- K2Sn3S6 [C2/m]: r2SCAN+rVV10 with independent particles and HSE06's gap, at long wavelengths long-wavelength birefringence in the independent-particle approximation 0.489, zero-frequency IPA refractive index n(0) 2.67
- AgNbS₂ [P6₃/mmc]: r2SCAN+rVV10 magnetic moment per atom 0.00 μB/atom
- KSrTiNbO₆ [F4̄3m]: HSE06 calculated minimum direct band gap 3.10 eV
- YAuAl [Pnma]: r2SCAN formation enthalpy -0.89 eV atom⁻¹
- ZnVBrCl₃ [Pmc2₁]: r2SCAN+U mass density 3.35 g cm⁻³
- SrPd [Pm3̄m]: PBE mass density 6.17 g cm⁻³, signed distance to the hull of all other phases (positive above) 65 meV atom⁻¹, cohesive energy per atom 3.20 eV atom⁻¹, density of states at the Fermi level 0.36 per eV per atom
- hexagonal diamond (C): PBEsol volume per atom 5.6 Å^3/atom [expt.: volume = 5.56 Å³/atom (diffraction)]
- Cs₂SnF₆ [P3̄m1]: r2SCAN formation enthalpy -3.02 eV atom⁻¹
- spinel CuIn₅S₈: HSE06 calculated minimum direct band gap 1.16 eV [expt.: CuIn5S8 (alloy, Fd-3m): smallest direct gap = 1.62 eV (300 K, photoresponse edge of a surface barrier)]
- rock-salt CaS: evGW0 calculated band gap 4.53 eV [expt.: band gap = 4.43 eV (roughly, an indirect gap between Γ and X, at an unstated temperature)]
- TiCoIrBe [F4̄3m]: phonons alone in PBEsol, at 300 K electron mean free path at 300 K 61.6 nm
- CuAu-ordered In₀.₅Ga₀.₅Sb: r2SCAN energy relative to the composition-weighted average of GaSb and InSb in their F4̄3m forms 18.87 meV atom⁻¹
- Ba₄N₂Te [P2/m]: HSE06 calculated minimum direct band gap 0.97 eV
- CuGaSnS4 [I-4]: r2SCAN magnetic moment per atom 0.00 μB/atom
- Sr₄Re₇O₂₈Cl [P1]: r2SCAN magnetic moment per atom 0.00 μB/atom
- PbHf(BO₃)₂ [R3̄]: HSE06 calculated minimum direct band gap 5.77 eV